Q: What does r2SCAN+rVV10 give for spinel MgIn2S4(100)/cubic ZnSe(100)?
A: The work of separation is 1.51 J/m², the shortest distance across is 2.33 Å and the interface dipole is -0.180 eV.

Measurements on unstrained SiO2 (P42/mnm) find an optical gap of 8.75 eV (single crystal, 290 K, optical absorption threshold).
Task: estimate the HSE06 result for SiO2 (Cc, No. 9) ((001) biaxial strain, ε∥ = +1.5%, ε⊥ = 0).
Answer: theoretical smallest direct gap 7.334 eV